With r²SCAN, we obtain for SnZr$_4$ [Imma] a bulk modulus of 103 GPa. Calculations on AuNdSb [P6$_3$/mmc] with r²SCAN yield an antimony electric field gradient (V$_{zz}$) of -11.3 ×10²¹ V/m², a quadrupole asymmetry parameter for antimony of 0.00, a Sb quadrupolar coupling magnitude of 148 MHz and a highest Sb NQR frequency of 44.5 MHz. Calculations on KScH2As2O8 [C2/c] with r²SCAN yield an rms displacement u$_{rms}$ of H along [100] at T = 298 K of 0.193 Å, an rms displacement of H along the b axis at 298 K of 0.191 Å, a √⟨u_c²⟩ of H at 298 K of 0.134 Å, an rms displacement u$_{rms}$ of As along [100] at T = 298 K of 0.102 Å, an rms displacement of As along the b axis at 298 K of 0.091 Å and a √⟨u_c²⟩ of As at 298 K of 0.082 Å. Calculations on the magnesium selenide/GaAs$_{1-x}$Sb$_x$ (x = 0.4375) heterojunction, pseudomorphic on InP(110) with HSE06 with spin–orbit coupling yield a valence-band offset (MgSe minus GaAs$_{0.5625}$Sb$_{0.4375}$) of -2.309 eV, a calculated E$_g$(MgSe) of 3.533 eV and a calculated E$_g$(GaAs$_{0.5625}$Sb$_{0.4375}$) of 0.653 eV. Calculations on BaNaAsF$_6$ [P312] with r2SCAN shifted to the HSE06 gap yield a refractive index in the long-wavelength limit of 1.56, an electronic dielectric constant of 2.42, an optical constant n at 589 nm of 1.58, an optical anisotropy Δn in the long-wavelength limit of 0.001, an optical birefringence at 589 nm of 0.000 and a V-number of 38. Calculations on ruthenium(0001)/lanthanum oxyorthosilicate ($\bar{1}$01) with r2SCAN+rVV10 (remark: this method failed a lab check: a work of adhesion's change between two substrates) yield a work of separation W$_{sep}$ of 1.35 J m-2, a work of adhesion (capped at twice the metal surface energy) of 1.35 J m-2 and a contact angle (CA) of 126 deg. Calculations on ordered Cd$_{0.75}$Zn$_{0.25}$Te [P$\bar{4}$3m] with r2SCAN+rVV10 yield a maximum phonon wavenumber of 182 cm^-1, a highest Γ-point LO phonon wavenumber of 182 cm^-1, a mean vibrational frequency of 107 cm^-1, a Debye characteristic temperature from the first moment of the phonon spectrum of 206 K, a widest gap in the phonon density of states of 0 cm^-1 and a vibrational energy at 0 K of 20.0 meV/atom. Calculations on Np$_2$PaRb$_2$Se$_6$ [C2/m] with r2SCAN+rVV10 yield a volume per atom of 34 Å3/atom. Calculations on the (1 0 0) YSeO$_3$F surface [P2$_1$/m] (outermost layer F, subsurface Se, from the bulk band edges) with HSE yield a VBM depth below vacuum of 8.5 eV. With r²SCAN, we obtain for the ($\bar{1}$ 1 2) NbGd$_3$O$_7$ surface [P$\bar{1}$] (outermost layer O, subsurface O and O) a local magnetic moment of the topmost Gd atoms of 6.83 Bohr magnetons. With r2SCAN+U, we obtain for Ti$_2$CaO$_4$ [Cmcm] a 3d orbital population per Ti atom (occupied states) of 2.2, a Ti 3d-band center vs. VBM (occupied states) of -3.55 eV, a 2p orbital population per O atom (occupied states) of 5.1 and an O 2p-band center vs. VBM (occupied states) of -4.91 eV. With r2SCAN+U, we obtain for SrCrTiP$_3$O$_{12}$ [R3c] a Pugh's ratio B/G of 2.31, a longitudinal acoustic velocity of 7.97 km/s, a shear-wave speed c$_s$ of 4.18 km/s, a Debye-averaged speed of sound of 4.67 km/s, a Debye temperature of 592 K and a theoretical minimum κ$_L$ of 1.6 W m⁻¹ K⁻¹. Calculations on kagome-staircase V$_2$Mn$_3$O$_8$ with HSE yield a maximum absolute local magnetic moment on Mn (atomic-sphere integration) of 4.18 Bohr magnetons. Experimentally, V2Mn3O8 (Cmce) has an ordered moment of 3.9 μB (for Mn, 3.04 K, neutron powder diffraction). Calculations on Ge$_{36}$As$_{18}$Te$_{46}$ glass with r2SCAN+rVV10 (remark: a learned potential made the glass; this method failed its lab check; its conductivities tend to be low) yield an Allen–Feldman thermal conductivity κ$_{AF}$ at T = 100 K of 0.140 W m⁻¹ K⁻¹, an Allen–Feldman thermal conductivity κ$_{AF}$ at T = 150 K of 0.147 W m⁻¹ K⁻¹, an Allen–Feldman thermal conductivity κ$_{AF}$ at T = 200 K of 0.149 W m⁻¹ K⁻¹, an Allen–Feldman thermal conductivity κ$_{AF}$ at T = 250 K of 0.151 W m⁻¹ K⁻¹, an Allen–Feldman thermal conductivity κ$_{AF}$ at T = 400 K of 0.152 W m⁻¹ K⁻¹ and an Allen–Feldman thermal conductivity κ$_{AF}$ at T = 500 K of 0.152 W m⁻¹ K⁻¹. Calculations on PdCu4Ag [Cmmm] with r²SCAN yield a volume per atom of 13 Å3/atom. Calculations on Lu3Si5 on ZnO(10-10) with r2SCAN with HSE06 band edges (remark: this method failed its lab check) yield a p-type barrier height of 2.46 eV.